Calculated properties

r²SCAN predicts that Mn2Pd4As (I4/mmm) has a volume of 15.6 Å³ per atom.

r²SCAN predicts that LaGd7Be4O16 (P1) has a density of 7.83 g/cm³, an energy above competing phases of 42 meV/atom and a cohesive energy of 6.78 eV/atom.

HSE06 gives CrVI4 (Imma) a calculated least direct gap of 1.84 eV.

r²SCAN+rVV10 predicts that BaAuTeF (Cmme) has a density of 7.73 g/cm³ and an energy above competing phases of 14 meV/atom.

r²SCAN gives SrGeB2O6 (P4cc) (no spin) a volume of 10.8 Å³ per atom.

HSE06 gives K2TiF6 (P-3m1) a volume of 15.1 Å³ per atom. Experiment gives it a volume of 14.63 Å³/atom (diffraction).

r²SCAN gives AgSbO3 (Fd-3m) a formation energy of -1.15 eV per atom.

r²SCAN+rVV10 gives Ba2Ge5S12 (P1) a calculated band gap of 1.97 eV.

r²SCAN+rVV10 gives ZnNi2F6 (P-31m) a bulk modulus of 121 GPa.

LDA predicts that HfTiO4 (Pc) has a calculated band gap of 2.85 eV. In experiments on HfTiO4 (orthorhombic, Pbcn), the optical gap is 3.42 eV (film, as deposited, indirect allowed transition, XPS Hf:Ti 0.48:0.52, optical absorption).

r²SCAN gives Rb2K2OsO4 (C2/m) a largest atomic moment of 0.81 μB, a magnetisation of 0.00 T and a lead of parallel spins over the best other order of -1 meV per magnetic atom.

r²SCAN predicts that Tl2Te3 (Cmcm) has a calculated least direct gap of 0.71 eV. When Tl2Te3 (C2/c) is measured, the band gap is 0.68 eV.

GGA-PBEsol gives alpha-ThSi2-type CaSi2 a resistivity at 300 K of 26.9 μΩ cm. When CaSi2 (6-layer polytype, R-3m) is measured, the resistivity is 63 μΩ cm (single crystal, 295 K).

r²SCAN gives EuBeSi2N4 (P-62c) a shear modulus of 109 GPa and a Young's modulus of 273 GPa.

HSE06 gives TlAlTe2 (I4/mcm) a calculated band gap of 1.09 eV.

r²SCAN gives LiAlTiO4 (P4122) a density of 3.55 g/cm³, an energy above competing phases of 34 meV/atom and a cohesive energy of 6.13 eV/atom.

PBEsol on HSE06 bands with spin–orbit coupling gives zinc-blende GaSb (+2.25% uniaxial strain along [111]) an electron mobility at 300 K (mean over directions) of 41740 cm²/(V s), an electron mobility at 300 K (along the stress) of 39940 cm²/(V s), an electron mobility at 300 K (across the stress, on average) of 42640 cm²/(V s), a hole mobility at 300 K (mean over directions) of 2705 cm²/(V s), a hole mobility at 300 K (along the stress) of 681.8 cm²/(V s) and a hole mobility at 300 K (across the stress, on average) of 3717 cm²/(V s). When unstrained GaSb (F-43m) is measured, the hole mobility is 1000 cm²/(V s) (300 K, handbook's upper value for pure samples). When unstrained GaSb (cubic, F-43m) is measured, the electron mobility is 4000 cm²/(V s) (300 K).

r²SCAN+rVV10 predicts that PbMgI4 (P2/m) has a calculated band gap of 2.99 eV.

GGA-PBE gives MgCdSe2 (R3m) (remark: without LO-TO splitting) a highest zone-center phonon frequency of 270 cm⁻¹.

LDA+U gives wurtzite ZnO (P63mc) (+2% uniaxial strain along [0001]) a volume of 11.5 Å³ per atom. Experimentally, unstrained ZnO (P63mc) has a volume of 11.90 Å³/atom (293 K, diffraction).

r²SCAN+U predicts that CdNiO2 (Fd-3m) has a mean electron effective mass of 0.23 electron masses.

GGA-PBEsol predicts that MAX-phase Ti2CGe has a density of 5.761 g/cm³, a mean distance to the nearest neighbour of 2.258 Å, a lattice constant a of 3.055 Å, a lattice constant c of 12.86 Å and a mean distance from the Ge site to its 6 nearest neighbours of 2.717 Å. As measured, it has a density of 5.64 g/cm³ (H-phase, X-ray density, X-ray diffraction) and a = 3.07, c = 12.93 Å (MAX phase).

r²SCAN gives anatase TiO2 (I41/amd) a mean electron effective mass of 0.66 electron masses. In the lab, it shows an electron mass of 1 m_e (anatase, approximate).

GGA-PBEsol predicts that Sn2GeSi (P-4m2) has a lowest optical phonon at the zone centre (negative if imaginary) of 55.32 cm⁻¹.